Computed values

crystal, space group, case, theory, remark, result, experiment
Lu4SnSiS2, "I-4m2, no. 119", -, PBEsol, -, formation energy -1.29 eV per atom, -
YScTe6, Amm2, -, r2SCAN+rVV10, with spin-orbit coupling, energy above competing phases 51 meV/atom, -
CuH, "P63mc, no. 186", -, SCAN, -, elastic constant C33 168 GPa; elastic constant C44 38.1 GPa; elastic constant C66 37.5 GPa, -
SnReCl6 (0001), "P-31c, no. 163", -, r2SCAN+rVV10, -, surface energy 0.08 J/m², -
a-SiO2 covered by Os3Lu, -, -, r2SCAN with HSE06 band edges, a learned potential made the glass; doubtful, hole barrier 5.56 eV, -
SmBi2O4Br, "P4/mmm, no. 123", -, r2SCAN, 4f levels left out, energy above hull 0.0 meV/atom; density 8.27 g/cm³; formation energy with spin-orbit coupling -2.053 eV/atom, -
ScBi2SbSe2Te4, "Pm, no. 6", -, SevenNet-0+D3(BJ) (machine-learned potential), -, bulk modulus 35 GPa, -
SrCa3U2N6, "C2/m, no. 12", -, r2SCAN, -, energy above hull 64 meV/atom; cohesive energy 5.45 eV/atom; density 6.80 g/cm³; formation energy with spin-orbit coupling -1.494 eV/atom, -
D022 Pd3In, -, -, r2SCAN, -, bulk modulus 161 GPa, -
amorphous Ta0.51Zr0.26Ti0.23O2.25, -, -, r2SCAN with HSE06's shift, a learned potential made the glass, calculated Tauc gap 4.629 eV; refractive index at 633 nm 2.129, -
CsTmCoS3, Cmcm, -, r2SCAN+rVV10, -, "rms displacement at 298 K (Cs, a) 0.121 Å; rms displacement at 298 K (Cs, b) 0.120 Å; rms displacement at 298 K (Cs, c) 0.172 Å; rms displacement at 298 K (Tm, a) 0.080 Å; rms displacement at 298 K (Tm, b) 0.111 Å; rms displacement at 298 K (Tm, c) 0.083 Å", -
Sc4AsSb2Bi, "P2/m, no. 10", -2.4% biaxial strain in the (001) plane, r2SCAN, -, volume 23.9 Å³ per atom, -
La2PtAuGe4, Amm2, -, r2SCAN, -, bulk modulus 97 GPa, -
Ga3AlAs2Sb2, "P3m1, no. 156", "-3% biaxial strain in the (11-20) plane, other dimensions held", PBEsol, -, lowest optical phonon at the zone centre (negative if imaginary) 28.58 cm⁻¹, -
Ag2TiTe3O12, C2/m, -, r2SCAN, -, gap slope with pressure 37.9 meV/GPa; calculated gap slope with log volume -5.02 eV; calculated least direct gap slope with log volume -4.22 eV; hydrostatic bulk modulus 132 GPa, -
Ba2Cu(PO4)2, "C2/m, no. 12", at 300 K, r2SCAN, -, frequency below which heat is carried (50%) 50 cm-1; frequency below which heat is carried (90%) 168 cm-1, -
wolframite-type GaTaO4, P2/c, W on Ta's site, DD-RSH-CAM, -, transition level above valence band (-2/-3) 5.81 eV; transition level below conduction band (-2/-3) 0.54 eV, -
Rb2Ag2ThTe4, "C2/m, no. 12", -, r2SCAN+rVV10, -, calculated least direct gap 0.93 eV; calculated band gap with spin-orbit coupling 0.87 eV, -
zinc-blende CdSe, "F-43m, no. 216", -, HSE06+SOC, -, undoped conductivity over relaxation time (900 K) 0.00093 ×10¹⁸ per Ω m s, -
C4H12N6O3, P-1, -, HSE06, -, calculated band gap 4.84 eV, -
LaPd2Al2, I4/mmm, -, r2SCAN, -, interband ε2 (3 eV) 6.8; interband ε2 (5 eV) 6.0, -
Lu2Si2O7, "P21/c, no. 14", n-type carriers, r2SCAN+SOC, -, Seebeck coefficient at 900 K (doping 1e+18 per cm³) -541 μV/K; Seebeck coefficient at 900 K (doping 1e+19 per cm³) -344 μV/K; Seebeck coefficient at 900 K (doping 1e+20 per cm³) -162 μV/K, -
SrMg2P2, "P-3m1, no. 164", at 300 K, r2SCAN, -, cubic forces at classical thermal displacements percent of harmonic 17; four phonon percent of heat carrying phonons scattering 4; tunnelling percent of conductivity 1, -
CoSn2(101) deposited on Ba2BiSbO6(10-14), -, -, r2SCAN+rVV10, this method failed a lab check: work of separation, work of separation 0.833 J/m², -
TaO2(110) deposited on SrY2O4(100), -, -, r2SCAN+rVV10, -, shortest distance across 1.94 Å; interface dipole 2.35 eV, -
HfB2(11-20) deposited on Cu2ZnGeSe4(001), -, -, r2SCAN+rVV10, -, shortest distance across 2.09 Å; interface dipole -0.16 eV, -
Sb3AsS6, "Pmc21, no. 26", Ga_As center, "r2SCAN+rVV10, against HSE06's band edges", -, "defect's acceptor level, above the valence-band top 1.37 eV; defect's deepest level, from the nearer band edge 0.07 eV", -
Mn2CoIn, "F-43m, no. 216", -1.5% biaxial strain in the (111) plane, LDA, not the ground state, net magnetic moment 1.91 μB per atom, "unstrained Mn2CoIn (F-43m): saturation moment per atom = 0.475 μB (polycrystal, 5 K, SQUID)"
Ga5Al7, "C2/m, no. 12", "V_Al× center (next to 6 Al and 6 Ga), 36-atom cell", PBEsol, -, density of states within about 0.4 eV of the Fermi level 0.380 states/eV per atom, -
Ga3AsSe3, "Cm, no. 8", -, r2SCAN+rVV10, -, mean Bader basin volume (Ga) 15.2 Å³; mean Bader basin volume (As) 28.0 Å³; mean Bader basin volume (Se) 31.7 Å³, -
SrMn(PO4)2, "P-3, no. 147", at 600 K, r2SCAN+U, -, lattice thermal conductivity within one 100 nm grain (a) 2.0 W/(m K); lattice thermal conductivity within one 100 nm grain (b) 2.0 W/(m K); lattice thermal conductivity within one 100 nm grain (c) 1.1 W/(m K), -
Ag2CdGeTe4, I-4, -, r2SCAN, -, density 5.86 g/cm³; energy above competing phases -6 meV/atom; cohesive energy 2.68 eV/atom, -